## AgCu2PS4 (space group #31)
r²SCAN results
ν of the strongest IR band: 480 cm^-1
highest infrared intensity among the vibrational modes: 509 km/mol
sum of infrared (IR) band intensities: 1763 km/mol
maximum polar-mode LO frequency ωLO: 514 cm^-1

## Cu3VO4 (space group #121)
DD-r2SCANH with spin-orbit coupling results
computed band gap Eg: 1.30 eV
observed: optical gap 1.17 eV (roughly, at an unstated temperature, by diffuse reflectance, on a powder)

## R-3m CaCN2(01-12) on Fd-3m Ca2Ta2O7(110)
r2SCAN+rVV10 results
work of separation per unit area: 0.894 J/m^2
shortest interfacial contact distance: 2.16 Å
interface dipole barrier: 0.0492 eV

## ThRu2B2 (space group #70)
r²SCAN results
D(EF) with spin-orbit interaction: 0.28 per eV per atom

## La4PtSeTe2 (space group #74)
r²SCAN results
mass density: 7.105 g/cc
mean distance to the closest neighbouring atom: 3.080 Å
lattice parameter a: 8.685 Å
b: 12.83 Å
length of lattice vector c: 9.100 Å
mean nearest-neighbour (NN) distance of tellurium for a coordination number of 6: 3.256 Å

## Na2Cr2TiTe6 (space group #12)
r2SCAN+rVV10 results
average QTAIM atomic volume of Na: 10.1 Å3
average QTAIM atomic volume of Cr: 12.2 Å3
average QTAIM atomic volume of Ti: 11.1 Å3
average QTAIM atomic volume of Te: 41.4 Å3

## Cs2NaBiBr6 (space group Fm-3m)
r²SCAN results
average volume per atom: 37.7 Å3/atom

## C10H2I2O2S2 (space group P21/c)
r2SCAN+rVV10 results
me*: 3.50 m_0

## BaZr4(PO4)6 (space group R-3), Ba on Zr's site, site 6c at 0 0 0.15
r2SCAN with HSE06 band edges results
remark: further charges may be stable
PL FWHM (300 K, electron capture, initial charge -1): 0.89 eV

## La4Zr3O12 (space group #1)
r²SCAN results
remark: signs depend on the cell's orientation
piezoelectric polarisation per unit strain, e21: -0.08 C m⁻²
piezoelectric polarisation per unit strain, e22: 1.75 C m⁻²
piezoelectric polarisation per unit strain, e23: 1.16 C m⁻²
piezoelectric polarisation per unit strain, e24: -0.74 C m⁻²
piezoelectric polarisation per unit strain, e25: -0.22 C m⁻²
piezoelectric polarisation per unit strain, e26: -0.17 C m⁻²

## K3NdHo2Te6 (space group #12)
HSE results
remark: 4f levels left out
computed smallest direct gap: 2.55 eV
computed band gap with SOC: 1.60 eV
computed Eg^dir (with SOC): 2.42 eV

## Y3Ni3Mg2N2 (space group #166)
GGA-PBEsol results
average volume per atom: 16.2 Å3/atom

## SmTe3 (space group Cmcm)
r2SCAN+rVV10 results
bulk layer spacing d: 13.01 Å
minimum interlayer atom–atom distance: 4.32 Å

## MoNbRuCu (space group #10)
HSE results
minimum optical phonon frequency ω_min at the Γ point (imaginary modes negative): 83.92 cm^-1

## Y2SnC (space group #166)
r²SCAN results
plasma frequency ωp: 4.35 eV
rms Fermi velocity ⟨v_F²⟩^(1/2): 7.67 ×10⁵ m/s
ρ0λ product: 23.2 ×10⁻¹⁶ Ω m²
ħω_p,min: 1.44 eV
largest principal value of ωp: 5.23 eV
ρλ product along the best axis: 16.5 ×10⁻¹⁶ Ω m²

## MnZn2Al (space group #123)
r²SCAN results
d ln μ/d ln V of the magnetic moment μ: 0.87
bulk modulus under hydrostatic loading: 104 GPa

## tetragonal Cu2CdGeSe4, CB electrons
HSE06 with spin–orbit coupling results
Seebeck coefficient at room temperature and a carrier concentration of 1e+18 cm⁻³: -205 uV/K
Seebeck coefficient at room temperature and a carrier concentration of 1e+19 cm⁻³: -68 uV/K
Seebeck coefficient at room temperature and a carrier concentration of 1e+20 cm⁻³: -33 uV/K

## NH4Be2(BO3)F2 (space group #146)
r2SCAN+rVV10 results
splitting of the top two valence bands: 0.00 eV

## TiN(001) on top of baddeleyite-structured HfO2(−111)
r2SCAN+rVV10 results
remark: this method failed a lab check: a work of adhesion's change between two substrates
interface separation energy: 1.47 J/m^2
adhesion work (no more than twice the surface energy of the metal): 1.47 J/m^2
Young contact angle θY: 100 °

## Cd2ZnSe3 (space group #44), selenium-on-zinc antisite
r2SCAN+rVV10 with HSE06 band edges results
remark: further charges may be stable
(+/2+) CTL above the VBM: 0.22 eV
(+/2+) CTL below the CBM: 1.49 eV
(0/+) CTL above the VBM: 0.50 eV
(0/+) CTL below the CBM: 1.21 eV
(2-/0) CTL above the VBM: 1.56 eV
(2-/0) CTL below the CBM: 0.15 eV

## W(110) on top of SrF2(111)
r2SCAN+rVV10 results
remark: this method failed a lab check: a work of adhesion's change between two substrates
interface separation energy: 0.58 J/m^2
adhesion work (no more than twice the surface energy of the metal): 0.58 J/m^2
Young contact angle θY: 148 °

## Cs2TiF4Cl2 (010) (space group #12), 3.4 Å thick film
HISS+SOC results
surface ionization energy: 8.46 eV

## K2TbPuTe4 (space group #10)
HSE results
remark: 4f levels left out
computed band gap Eg: 1.89 eV

## ScGe2 (space group #63), +1% isotropic strain within the (001) plane
r²SCAN results
minimum optical phonon frequency ω_min at the Γ point (imaginary modes negative): 83.73 cm^-1

## Nb3MoAl4 (space group #25)
HSE results
density of states within about 0.4 eV of the Fermi energy: 0.526 states/eV per atom

## Sr2Rh4ZnGe3 (space group #115)
r²SCAN results
width of the hyperbolic region: 0.00 eV
mean imaginary dielectric constant ε₂ due to interband transitions at wavelengths of 800 to 2500 nm: 39

## Sr4SbAsO (space group #107)
r2SCAN+rVV10 results
DOS effective mass md* of the conduction band: 0.34 m_0
CB effective density of states at room temperature: 4.9e+18 cm⁻³
energy difference between the first and second conduction bands: 0.44 eV
mh*: 0.51 m_0
hole density-of-states effective mass: 1.7 m_0
valence-band effective DOS at room temperature: 5.6e+19 cm⁻³

## CsTlGeSeS2 (space group #12)
r2SCAN+rVV10 results
number of electrons in occupied 5p states per Cs atom: 6.0
normalized first moment of the occupied Cs 5p projected density of states about the VBM: -7.85 eV
number of electrons in occupied 6s states per Tl atom: 1.9
normalized first moment of the occupied Tl 6s projected density of states about the VBM: -3.94 eV
number of electrons in occupied 6p states per Tl atom: 1.0
number of electrons in occupied 4s states per Ge atom: 1.2

## Sc3TaRh12 (space group P4/mmm)
r²SCAN results
ρλ figure of merit along the worst transport axis: 10.8 ×10⁻¹⁶ Ω m²

## W (space group P42/mnm), no spin
r²SCAN results
formation enthalpy: 0.21 eV atom⁻¹

## YNiAs (space group #187)
r²SCAN results
average volume per atom: 18.2 Å3/atom

## La5Y7 (space group #12)
r²SCAN results
ρλ figure of merit along the worst transport axis: 32.6 ×10⁻¹⁶ Ω m²